We ran MACE-MPA-0 (machine-learned potential) on MgCdZn2Te4 (R3m) and found that its volume is 32.7 Å³/atom.
When ZrTiNb4 (P2/m) is calculated with r2SCAN, the volume is 18.7 Å³/atom.
When BaSrAuSi3 (Fmmm) is calculated with r2SCAN, the volume is 25.0 Å³/atom.
We ran r2SCAN on Y2Ni4GaSi3 (P-4m2) and found that its volume is 15.0 Å³/atom.
When LiHSe (lithium hydroselenide) (Cc) is calculated with PET-OMat-S (machine-learned potential), the volume is 18.6 Å³/atom.
We ran LDA on Sn7S3Se4 (R3m) and found that its volume is 24.5 Å³/atom.
We ran r2SCAN on Cu2CdGeSe4 (copper cadmium germanium selenide) (Pc) and found that its volume is 23.1 Å³/atom.
When SrPb3S4 (R-3m) is calculated with LAK, the volume is 28.4 Å³/atom.
We ran r2SCAN on LaHfIr2Zn (I-4m2) and found that its volume is 20.3 Å³/atom.
When Sc6CSe2 (P2_1/c) is calculated with r2SCAN, the volume is 19.6 Å³/atom.
We ran r2SCAN+rVV10 on Rb2ThCl6 (P21/c) and found that its volume is 33.3 Å³/atom.
When Mg3BN3 (P4/mmm) (+1% uniaxial strain along [001]) is calculated with r2SCAN, the volume is 10.7 Å³/atom. When unstrained Mg3BN3 (P63/mmc) is measured, the volume is 12.46 Å³/atom (diffraction).
We ran PET-OMat-S (machine-learned potential) on HfTa4C5 (tetratantalum hafnium pentacarbide) (I4/mmm) and found that its volume is 11.4 Å³/atom.
When Ca2PdO4 (Cmmm) is calculated with r2SCAN, the volume is 14.3 Å³/atom.
We ran r2SCAN on Cs2Li2CdF6 (C2/m) and found that its volume is 17.3 Å³/atom.
We ran MS-B86bl on HgTe (P3221) (remark: doubtful: it relaxed to a cell whose proportions differ from the given one's by over 8%) and found that its volume is 39.6 Å³/atom. As measured, HgTe (F-43m) has a volume of 33.50 Å³/atom (diffraction).